{"formula": "RbMn2PuBr8", "sg": "P-3", "xc": "r2SCAN+U+rVV10", "E_form [eV atom⁻¹]": -1.5}
{"formula": "Tb in contact with GaP(110)", "xc": "r2SCAN with HSE06 band edges", "remark": "this method failed a lab check: a barrier's change between two contacts on one III–V crystal; this method failed a lab check: a barrier's change between two nitrides or other such compounds on Si or Ge; 4f levels left out", "Schottky barrier Φn [eV]": 1.16, "Schottky barrier Φp [eV]": 1.08}
{"formula": "intermetallic Sr₂Cu", "sg": "Fm-3m", "xc": "rev-vdW-DF2", "Fermi velocity averaged over the Fermi surface [10⁵ m/s]": 3.597, "Voigt–Reuss–Hill shear modulus [GPa]": 4.59, "Young's modulus E in the Hill approximation [GPa]": 12.76, "single-crystal elastic constant C11 [GPa]": 45.81, "single-crystal elastic constant C12 [GPa]": 6.18, "single-crystal elastic constant C44 [GPa]": 0.56}
{"formula": "Fd-3m NdMg₂(110) on top of R-3 BaSnF₆(01-12)", "xc": "r2SCAN+rVV10", "remark": "this method failed a lab check: work of separation", "work of separation per unit area [J/m²]": 3.02}
{"formula": "Ba₃LaO₄ (barium lanthanum oxide)", "sg": "C2/m", "case": "(001) face", "xc": "DFT-r2SCAN", "WF [eV]": 2.6}
{"formula": "I-42d CdSnP₂(101) on top of Pn-3m Cu₂O(110), lattice match 2", "xc": "r2SCAN+rVV10", "work of separation per unit area [J/m²]": 1.26, "shortest interfacial contact distance [Å]": 2.23, "dipole potential step across the interface [eV]": 0.248}
{"formula": "La₂MnCd₂P₄ (lanthanum manganese cadmium phosphide)", "sg": "P6₃/mmc", "xc": "DFT-r2SCAN", "average volume per atom [Å^3/atom]": 24}
{"formula": "Ge₂ON₂", "sg": "Cmc2₁", "case": "F-on-O substitution", "xc": "DD-RSH-CAM", "ε(-1/+1) − Ev [eV]": 4.21, "Ec − ε(-1/+1) [eV]": 1.50}
{"formula": "intermetallic UBi", "sg": "Pm-3m", "experiment": "UBi (Fm-3m): ordered moment = 3 μB (for U)", "xc": "rVV10", "single-crystal elastic constant C12 [GPa]": 52.46, "single-crystal elastic constant C44 [GPa]": 22.90, "maximum local spin moment [μ_B]": 2.654, "Poisson's ratio from the Hill-averaged bulk and shear moduli": 0.346, "longitudinal sound speed in the polycrystalline material [km/s]": 2.806, "polycrystalline transverse sound velocity [km/s]": 1.361}
{"formula": "Rb3Li2PuBr9", "sg": "P-3m1", "xc": "r2SCAN+U", "E_hull [meV/atom]": 29, "crystal density [g/cm^3]": 4.07}
{"formula": "intermetallic HoCo₃Cu₂", "sg": "P6/mmm", "xc": "DFT-PBEsol", "ρ (I ∥ a) at 300 K [μΩ cm]": 28, "ρc(300 K) [μΩ cm]": 43}
{"formula": "Cs₂CoTeO₆", "sg": "C2/m", "xc": "r2SCAN+U", "principal EFG component Vzz at the Cs site [×10²¹ V/m²]": 6.09, "cesium electric field gradient (EFG) asymmetry parameter": 0.14, "size of the Cs NMR quadrupolar coupling CQ [MHz]": 0.505, "position of the highest-frequency peak in the cesium NQR spectrum [MHz]": 0.108, "principal EFG component Vzz at the Co site [×10²¹ V/m²]": -11.9, "cobalt electric field gradient (EFG) asymmetry parameter": 0.94}